We ran r²SCAN on Zr₂Ta₂C₃ (space group C2/m) (at 4.5 gigapascals) and found that its lattice constant a is 10.90 angstrom, its unit-cell edge length b is 3.238 angstrom, its cell length c is 5.490 angstrom, its D_calc is 10.27 g/cm3, its avg. NN distance r_NN is 2.192 angstrom and its d_min(Zr–first shell) is 2.287 angstrom.

In the lab, YFeO3 (Pnma) shows a = 5.591, b = 7.605, c = 5.283 Å (orthorhombic perovskite, 300 K, Pnma setting, powder XRD, on the paper's own axes). When orthorhombic YFeO₃ (space group Pnma) is calculated with DFT-LDA, the lattice constant a is 5.427 angstrom, the unit-cell edge length b is 7.227 angstrom and the cell length c is 5.002 angstrom.

In the lab, CdCO3 (R-3c) shows a = 4.92, c = 16.295 Å (powder XRD). We ran HSE on otavite (CdCO3) (space group R-3c) and found that its lattice constant a is 4.938 angstrom and its cell length c is 16.524 angstrom.

Experiment gives HgSe (F-43m) a = 6.08 Å (zincblende). When zinc-blende HgSe (space group F-43m) is calculated with HSE, the lattice constant a is 6.179 angstrom.

We ran r²SCAN on Co substituting for Cu in stannite Cu2CdSnS4 (space group I-42m) (1 in 8) and found that its lattice constant a is 5.591 angstrom, its cell length c is 10.90 angstrom, its average bond length at the dopant site (4 nearest neighbors) is 2.292 angstrom and its volumetric strain based on volume per atom is 0.527 %.

We ran r²SCAN on Mg₂Cd₂ZnS₅ (space group Imm2) and found that its lattice constant a is 4.016 angstrom, its unit-cell edge length b is 4.017 angstrom, its cell length c is 28.55 angstrom, its D_calc is 3.599 g/cm3 and its avg. NN distance r_NN is 2.438 angstrom.

When a selenium-for-iodine substitution in a sheet of ZrS₂I₂ (on 1 of 12 sublattice sites) is calculated with HSE, the lattice constant a is 7.246 angstrom, the unit-cell edge length b is 12.44 angstrom, the z_max − z_min of the atomic positions is 3.990 angstrom, the average bond length at the dopant site (2 nearest neighbors) is 2.759 angstrom and the relative change in area per atom is -1.415 %.

We ran r²SCAN on Mn₂FePdCo₂ (space group P4mm) and found that its lattice constant a is 2.919 angstrom, its cell length c is 8.966 angstrom, its D_calc is 8.480 g/cm3, its avg. NN distance r_NN is 2.491 angstrom and its average distance d_avg from Co to the 12 nearest atoms is 2.636 angstrom.

In experiments on unstrained SiTe2 (CdI2 type, P-3m1), the density is 4.39 g/cm³ (pycnometry). We ran r2SCAN+D3(BJ) on 1T-SiTe₂ (uniaxial strain ε = -2% along [112̄0]) and found that its lattice constant a is 3.795 angstrom, its cell length c is 6.748 angstrom, its D_calc is 5.682 g/cm3, its avg. NN distance r_NN is 2.696 angstrom, its d_min(Si–first shell) is 2.696 angstrom and its longest Si–X distance (X = first-shell neighbor) is 2.721 angstrom.

When KBaB₅O₉ (space group P2₁/c) is calculated with PBE0, the lattice constant a is 6.690 angstrom, the unit-cell edge length b is 14.586 angstrom, the cell length c is 8.584 angstrom and the interaxial angle β is 104.54 deg.

When AlBPSb (space group Pm) is calculated with r²SCAN, the lattice constant a is 6.201 angstrom, the unit-cell edge length b is 3.723 angstrom, the cell length c is 6.698 angstrom, the D_calc is 4.092 g/cm3, the avg. NN distance r_NN is 2.178 angstrom and the β angle of the conventional unit cell is 90.67 deg.

We ran r²SCAN on a ruthenium-for-chromium substitution in L12 CrPt₃ (on 1 of 8 sublattice sites) and found that its lattice constant a is 3.901 angstrom, its average bond length at the dopant site (12 nearest neighbors) is 2.761 angstrom and its volumetric strain based on volume per atom is 0.564 %.

When Zr₃Sc₃Ru₂Pt₄ (space group I4/mmm) is calculated with GGA-PBEsol, the lattice constant a is 4.570 angstrom, the cell length c is 19.89 angstrom, the D_calc is 11.12 g/cm3 and the avg. NN distance r_NN is 2.807 angstrom.

Experimentally, C10H24N2NiO6 (C2) has a = 9.85, b = 6.428, c = 13.097 Å (single crystal, 150 K, single-crystal X-ray diffraction, on the paper's own axes). When C₁₀H₂₄N₂NiO₆ (space group C2) is calculated with r2SCAN+rVV10, the lattice constant a is 9.603 angstrom, the cell length c is 12.78 angstrom, the D_calc is 1.486 g/cm3, the avg. NN distance r_NN is 1.113 angstrom, the β angle of the conventional unit cell is 110.7 deg and the d_min(Ni–first shell) is 2.051 angstrom.

In the lab, Fe2O3 (R-3c) shows a = 5.039, c = 13.76 Å (hematite). When α-Fe₂O₃ is calculated with DFT-LDA, the lattice constant a is 4.648 angstrom and the cell length c is 13.077 angstrom.

When AlB₂N₃ (space group Imm2) (at 4 gigapascals) is calculated with r²SCAN, the lattice constant a is 2.711 angstrom, the unit-cell edge length b is 8.144 angstrom, the cell length c is 3.899 angstrom, the D_calc is 3.496 g/cm3, the avg. NN distance r_NN is 1.609 angstrom and the d_min(B–first shell) is 1.566 angstrom.

Experiment gives RbBi2 (Fd-3m) a = 9.609 Å (C15). We ran r2SCANh on Laves phase RbBi₂ and found that its lattice constant a is 9.636 angstrom.

We ran r²SCAN on TaNbWSi6 (space group P2) and found that its lattice constant a is 4.714 angstrom, its unit-cell edge length b is 6.524 angstrom, its cell length c is 4.748 angstrom, its D_calc is 8.203 g/cm3, its avg. NN distance r_NN is 2.547 angstrom and its β angle of the conventional unit cell is 119.8 deg.

We ran r²SCAN on a selenium-for-iodine substitution in RbSr₂O₆I (space group R3̄) (on 1 of 4 sublattice sites) and found that its lattice constant a is 6.276 angstrom, its cell length c is 14.31 angstrom, its average bond length at the dopant site (6 nearest neighbors) is 1.801 angstrom and its volumetric strain based on volume per atom is -1.490 %.

In experiments on Cr2(SO4)3 (R-3), a = 8.124, c = 21.944 Å (diffraction). When Cr₂(SO₄)₃ (space group R3̄) is calculated with revPBE, the lattice constant a is 8.336 angstrom and the cell length c is 22.486 angstrom.

When MnGeSe₄ (space group C2/m) (ISPIN = 1) is calculated with rVV10, the lattice constant a is 12.52 angstrom, the unit-cell edge length b is 3.597 angstrom, the cell length c is 6.562 angstrom, the D_calc is 5.789 g/cm3 and the avg. NN distance r_NN is 2.462 angstrom.

When CaCu₄SbAs (space group Cmmm) is calculated with r²SCAN, the lattice constant a is 10.64 angstrom, the unit-cell edge length b is 10.99 angstrom, the cell length c is 4.032 angstrom, the D_calc is 6.915 g/cm3, the avg. NN distance r_NN is 2.578 angstrom and the d_min(Cu–first shell) is 2.447 angstrom.

In experiments on Pt2Al3 (P-3m1), a = 4.207, c = 5.173 Å (Ni2Al3 type, powder XRD with LaB6 standard). We ran BLYP on Pt₂Al₃ (space group P3̄m1) and found that its lattice constant a is 4.277 angstrom and its cell length c is 5.337 angstrom.

We ran r²SCAN on TaRhCo (space group P6₃/mmc) ((0001) in-plane biaxial strain of +3%) and found that its lattice constant a is 4.357 angstrom, its cell length c is 5.191 angstrom, its D_calc is 13.34 g/cm3, its avg. NN distance r_NN is 2.542 angstrom, its d_min(Rh–first shell) is 2.596 angstrom and its longest Rh–X distance (X = first-shell neighbor) is 2.830 angstrom.